- Ba₈Ge₇O₂₀(CO₄) (#1): HSE average volume per atom 16.8 Å³/atom
- AgGeBi₂Te₄ (#10), at a pressure of 2 GPa: GGA-PBEsol average volume per atom 27.5 Å³/atom
- Hg₂ZnCdS₄ (#8), (1,1) superlattice: PET-MAD-S 1.6 (machine-learned potential) average volume per atom 24.1 Å³/atom
- phi-AgIn₂ (#140), +1.5% strain applied along the [001] axis: HISS average volume per atom 22.5 Å³/atom [lab value: unstrained AgIn2 (I4/mcm): volume = 22.17 Å³/atom (diffraction)]
- LaY₂Cu₂Al₇ (#166): r²SCAN average volume per atom 18.9 Å³/atom
- KAsH₂ (#59): r²SCAN average volume per atom 21.7 Å³/atom
- K2Ni(SeO4)2·6H2O (P21/c): r2SCAN+U average volume per atom 10.9 Å³/atom
- Ca₂ReNi₂ (#12): GGA-PBEsol average volume per atom 18.4 Å³/atom